{"compound": "tetragonal AlNi₆Ti", "space_group": "P4/mmm", "method": "r2SCAN meta-GGA", "bulk modulus [GPa]": 209}
{"compound": "monoclinic OsSr₃LiO₆", "space_group": "C2", "method": "r2SCAN meta-GGA", "bulk modulus [GPa]": 77}
{"compound": "triclinic Ti₅Mn₃Y₃Ca₅O₂₄", "space_group": "P1", "method": "r2SCAN meta-GGA", "bulk modulus [GPa]": 173}
{"compound": "Co7Ge2", "space_group": "Cmcm", "method": "r2SCAN meta-GGA", "bulk modulus [GPa]": 189}
{"compound": "xenotime-type LuPO₄", "method": "r2SCAN meta-GGA", "bulk modulus [GPa]": 162, "observed": "bulk modulus = 169.3 GPa (Hill average of elastic constants measured by Brillouin scattering)"}
{"compound": "hexagonal Al₃IrHf₂", "space_group": "P6₃/mmc", "method": "r2SCAN meta-GGA", "bulk modulus [GPa]": 162}
{"compound": "rhombohedral TiMn₂NiO₆", "space_group": "R3", "method": "PET-OMat-S (machine-learned potential)", "bulk modulus [GPa]": 163}
{"compound": "orthorhombic Pd₄ZrV₂Ge₂Si₂", "space_group": "Immm", "method": "PET-OMat-S (machine-learned potential)", "bulk modulus [GPa]": 134}